Simulation summary

| Compound | Space group | System | Theory | Remark | Result | experiment |
|---|---|---|---|---|---|---|
| Sr2Pb2DyCu3O8 | P4/mmm | - | r²SCAN | - | Neel temperature without 4f moments 232 K; mean field temperature without 4f moments 394 K; Curie Weiss temperature without 4f moments -329 K; magnon bandwidth 463 meV; fastest magnon speed 140 km/s; slowest magnon speed 3.7 km/s | - |
| ScPd2Pt5 | I4/mmm | - | r²SCAN | - | states at the Fermi level per eV per atom of its element (Sc 3d) 0.13; states at the Fermi level per eV per atom of its element (Pd 4d) 1.04; states at the Fermi level per eV per atom of its element (Pt 5d) 1.06 | - |
| MgSiO3 | Ibam | +1.12% shear strain between [001] and [010] | PET-OMat-S (machine-learned potential) | without LO-TO splitting | highest zone-center phonon 1085 cm⁻¹ | unstrained MgSiO3 (R-3): highest zone-centre phonon 802 cm⁻¹ (powder, 293 K, Raman spectroscopy) |
| Y4Ni10Ga21 | C2/m | - | r²SCAN | - | resistivity times mean free path along worst axis 71.6 ×10⁻¹⁶ Ω m² | - |
| Rb8Au2HgO | P-1 | - | r²SCAN | - | electrons per atom (filled shells, O 2p) 5.3; band centre from the Fermi level (filled shells, O 2p) -1.69 eV | - |
| Mg4NiGa | C2/c | - | r²SCAN | - | states at the Fermi level 0.36 per eV per atom | - |
| sulvanite Cu3NbS4 | P-43m | - | r²SCAN | - | highest mode slope 1.2 cm-1/GPa; highest mode Gruneisen parameter 0.12; least Gruneisen parameter of modes from 50 cm-1 -0.03; bulk modulus 43 GPa | - |
| wolframite-type MgWO4 | - | Mg self-interstitial (Mg_i) | r2SCAN with HSE06 band edges | further charges may be stable | emission width at 300 K (hole capture at charge +1) 0.48 eV | - |
| RbBiPo2 | R-3m | - | r2SCAN+rVV10 shifted to the HSE06 gap | - | calculated onset above band gap 0.16 eV; onset of direct absorption at 10 per μm 1.51 eV; direct absorption at 589 nm 32 per μm; efficiency of an ideal solar cell 0.5 μm thick by direct absorption 25.0 % | - |
| SnVSe2 | P-6m2 | - | r²SCAN | - | sizes of spin moments (with spin-orbit coupling, V) 1.20 μB | - |
| Pu4ZrO10 | R-3m | - | r²SCAN | - | energy above hull 29 meV/atom; cohesive energy 6.72 eV/atom; density 10.68 g/cm³ | - |
| RbSbF6 | R-3 | - | r2SCAN + spin-orbit coupling | - | valence spin splitting 0.00 meV; valence spin splitting coefficient α 0.00 eV Å; conduction spin splitting 0.00 meV; conduction spin splitting coefficient α 0.00 eV Å | - |
| Cu3Sn2Sb | P63/mmc | - | r2SCAN+rVV10 | - | plasma frequency along a 7.79 eV; plasma frequency along b 7.79 eV; plasma frequency along c 6.67 eV; highest plasma frequency of any direction 7.79 eV | - |
| Cs3TlPb2(CO3)2AtF3 | P-6m2 | - | r²SCAN | - | formation energy -1.87 eV per atom | - |
| Mn2Sc2O7 | Fd-3m | - | r2SCAN+U | - | mean phonon frequency (Mn) 352 cm-1; mean phonon frequency (Sc) 212 cm-1; mean phonon frequency (O) 469 cm-1 | - |
| Sr2FeSnO6 | P4/mmm | - | r2SCAN+U | - | daylight through a 10 nm film 81 %; width of hyperbolic range 0.00 eV; mean interband ε2 from 800 to 2500 nm 2.4 | - |
| cubic ZrN(100)/hexagonal MoSe2(0001) stack | - | - | r2SCAN+rVV10 | this method failed a lab check: work of separation | work of separation 0.893 J/m² | - |
| Ag2In2SiS6 | Cc | holes in the valence band | r2SCAN + spin-orbit coupling | - | highest power factor over relaxation time (with a coefficient of at least 100 microvolt per K, 300 K) 5.3 ×10¹⁰ W/(m K² s) | - |
| PdAl2 | Fm-3m | - | r²SCAN | - | formation energy -0.63 eV per atom | - |
| Nb3TeBr3Cl4 | P3m1 | - | r2SCAN+D4 | - | bulk modulus 23 GPa | - |
| Ho2ZnS4 | Pnma | at 600 K | r²SCAN | - | frequency below which heat is carried (50%) 31 cm-1; frequency below which heat is carried (90%) 75 cm-1 | - |
| Co2FeGeO6 | R3 | at 300 K | r2SCAN+U | - | frequency below which heat is carried (50%) 85 cm-1; frequency below which heat is carried (90%) 192 cm-1 | - |
| LaAu2Al5 | Immm | - | r²SCAN | - | field gradient Vzz (La) 11.6 ×10²¹ V/m²; field gradient's asymmetry (La) 0.24; quadrupole coupling size (La) 57.6 MHz; highest NQR line (La) 12.3 MHz | - |
| V2O3 | P1 | - | r2SCAN+U | - | elastic constant (C24) 17.1 GPa; elastic constant (C25) 2.5 GPa; elastic constant (C26) 0.9 GPa; elastic constant (C34) 4.1 GPa; elastic constant (C35) -2.7 GPa; elastic constant (C36) 0.2 GPa | - |
| Hf3Zr3TiN8 | R-3m | - | r²SCAN | - | states at the Fermi level per eV per atom of its element (Hf 5d) 0.27; states at the Fermi level per eV per atom of its element (Zr 4d) 0.50; states at the Fermi level per eV per atom of its element (Ti 3d) 0.63; states at the Fermi level per eV per atom of its element (N 2p) 0.091 | - |
| Sc4AsS4 | I4/m | - | PBEsol | - | volume 19.4 Å³ per atom | - |
| Ba2Au4InSi3 | P-4m2 | - | r²SCAN | - | elastic constant (C11) 115 GPa; elastic constant (C12) 53.8 GPa; elastic constant (C13) 67.6 GPa; elastic constant (C33) 115 GPa; elastic constant (C44) 41.0 GPa; elastic constant (C66) 29.9 GPa | - |
| Chevrel phase ErMo6S8 | - | - | r²SCAN | - | shear modulus 46.9 GPa; Young's modulus 121 GPa; Poisson ratio 0.29; density 6.13 g/cm³; hydrostatic bulk modulus 92.4 GPa; universal anisotropy index 1.5 | - |
| Rb3ReH8 | I-42m | - | r2SCAN shifted to the HSE06 gap | - | onset of direct absorption at 1 per μm 3.50 eV; calculated onset above band gap 0.26 eV; onset of direct absorption at 10 per μm 4.19 eV; direct absorption at 589 nm 0.00 per μm; efficiency of an ideal solar cell 0.5 μm thick by direct absorption 1.0 % | - |
| MgMn3Se4 | Pmn21 | - | r2SCAN+rVV10 | - | mean Bader charge (Mg) 1.65 e; mean Bader charge (Mn) 1.13 e; mean Bader charge (Se) -1.26 e | - |
| ScNi2IrB | P4/mmm | - | r²SCAN | - | shear modulus 63.3 GPa; Young's modulus 172 GPa; Poisson ratio 0.35; density 9.68 g/cm³; hydrostatic bulk modulus 194 GPa; universal anisotropy index 2.3 | - |
| MgMnAu4 | P4/mmm | - | r²SCAN | - | states at the Fermi level 0.31 per eV per atom | - |